DFT results

YKTe₂ (space group No. 166), temperature: 600, bands: hse06, doping: 20; Boltzmann transport at a constant relaxation time (r²SCAN's bands fitted to HSE06's, with spin-orbit coupling); n-type Seebeck coefficient S (CRTA, n = 10²⁰ cm⁻³, T = 600 K): -232 uV/K; conductivity effective mass at an electron concentration of 10²⁰ cm⁻³ and 600 K: 0.52 m_e; complexity factor (n-type, 10²⁰ carriers/cm³, 600 K): 4.3; power factor S²σ at optimal electron doping at 600 K for a relaxation time of 10 fs: 36.2 μW/(cm K²); n-type PF_max (best axis, 600 K, τ = 10 fs): 46.7 μW/(cm K²); n-type power factor anisotropy at 600 K (best-axis peak over worst-axis value at the same doping): 3.2
ScTiBeSi2 (space group P4/mbm); r²SCAN; heat of formation: -0.56 eV per atom
TiCrF₆ (space group No. 139); r²SCAN+U; computed energy gap Eg of the potassium-filled host: 1.87 eV
MnTcO3 (space group R-3), transition: Curie; r²SCAN+U fit to orders, Monte Carlo; Curie temperature from energy mapping: 470 K
Cu₂NaS₂ (space group No. 164); r²SCAN+rVV10; spectral width of the transparent region above the lowest plasmon frequency: 0.18 eV; width of the photon-energy range with indefinite permittivity: 0.55 eV; chroma: 2; CIE a*: 2; color coordinate b*: 0.00; lowest plasma energy Ep over electric-field directions: 1.57 eV
AgP2 (space group P21/c); r²SCAN; max(⟨me*⟩, ⟨mh*⟩): 0.52 m_e
zinc-blende LiBr; an optimally tuned hybrid (PBE-based); tuned amount of Fock exchange in the short range: 53.0 %; ⟨r²⟩ − ⟨r⟩² of the Wannier function used for tuning: 1.67 Å²
ordered Sc₀.₅In₀.₅N (space group No. 156); PET-OMAD-S (machine-learned potential) (remark: without LO-TO splitting); highest phonon wavenumber at q = 0 (without LO–TO splitting): 574 cm-1
LuCa₂LiSe₄ (space group No. 65); r²SCAN+rVV10; εs: 19.6
RbCsS (space group No. 194); r²SCAN; density: 3.88 g/cm³; energy above the lowest-energy combination of other phases: 44 meV atom⁻¹
ReO₃ (space group No. 136); PBE; net magnetic moment μ: 0.00 μB/atom
VK₃Cl₅ (space group No. 193); r²SCAN+rVV10; largest atomic magnetic moment: 2.48 μB; magnetization: 0.00 T; energetic preference for ferromagnetism over the lowest-lying alternative ordering: -35 meV per magnetic atom
NaCl-type HfC; PET-MAD-S 1.6 (machine-learned potential); B0: 220 GPa; vs experiment: bulk modulus 242 GPa (room-temperature experiment of Brown et al. 1966)
BeV2O4 (space group P21/c); r²SCAN+U; heat of formation: -2.66 eV per atom
NbBeH (space group Cmcm); r²SCAN; r2SCAN plasma frequency: 3.19 eV; ρph(77 K) from Ziman's formula with r2SCAN: 1.44 μΩ·cm; temperature coefficient of the phonon-limited resistivity at 300 K: 0.431 % per K; Drude relaxation time at 300 K (r2SCAN): 32.4 fs; ratio of the largest to the smallest principal resistivity calculated with r2SCAN: 1.92; phonon-limited resistivity at 300 K along the most conductive direction (r2SCAN): 10.79 μΩ·cm
trigonal Te (space group No. 152); r²SCAN+rVV10; density: 6.19 g/cm³; energy above the lowest-energy combination of other phases: -2 meV atom⁻¹; E_coh: 2.51 eV per atom; vs experiment: density 6.24 g/cm³ (hexagonal-rhombohedral, 293 K), cohesive energy 199 kJ/mol (enthalpy of atomization)
Ni₂Sr₂Li₂N₃ (space group No. 139); r²SCAN; density: 3.97 g/cm³; energy above the lowest-energy combination of other phases: 15 meV atom⁻¹; E_coh: 3.95 eV per atom; density of states at the Fermi energy: 0.26 per eV per atom
YPd2Bi (space group Fm-3m), compare: mixture; RPBE; V_RPBE: 21.59 Å³ per atom; ΔEf (RPBE): -0.727 eV per atom
Pb3MgNb2O9 (space group Cmmm); r²SCAN; density: 8.22 g/cm³; energy above the lowest-energy combination of other phases: 42 meV atom⁻¹; E_coh: 5.52 eV per atom; vs experiment: Pb3MgNb2O9 (Pm-3m): density 8.02 g/cm³
Cr₂GaKO₈ (space group No. 12); r²SCAN; density: 3.19 g/cm³; E_coh: 4.75 eV per atom
RuZrBa₂O₆ (space group No. 225); PBE; net magnetic moment μ: 0.20 μB/atom
Bi₂HoO₄Cl (space group No. 123); r²SCAN+rVV10 (remark: 4f moments left out); net magnetic moment μ: 0.00 μB/atom
ordered Sn₀.₅Si₀.₅O₂ (space group No. 216); rigid-ion Morse (force field); lowest zone-center optical phonon frequency (negative if imaginary): 76.62 cm-1
AlB3N4 (space group P-43m); r²SCAN (remark: doubtful: it includes the strain energy of another functional's geometry); mixing enthalpy with respect to F4̄3m BN and F4̄3m AlN: 310.9 meV atom⁻¹